Calculated properties

Q: What does DFT-r2SCAN give for KFePb2O6 (R3) (remark: not the ground state)?
A: The volume is 15 Å³/atom.

Q: What does DFT (LDA) give for RbAlF4 (P4/mmm)?
A: The volume is 13 Å³/atom.
As measured, it has a volume of 14.07 Å³/atom (diffraction).

Task: estimate the DFT-PBEsol result for PtRh5 (P-62m).
Answer: volume 14 Å³/atom

Q: What does DFT-HSE06 give for AlInCu2S4 (I-42m)?
A: The volume is 20 Å³/atom.